Rubidium
Ionization energy: 4.18 eV

Strontium
Ionization energy: 5.69 eV

Yttrium
Ionization energy: 6.22 eV

Zirconium
Ionization energy: 6.63 eV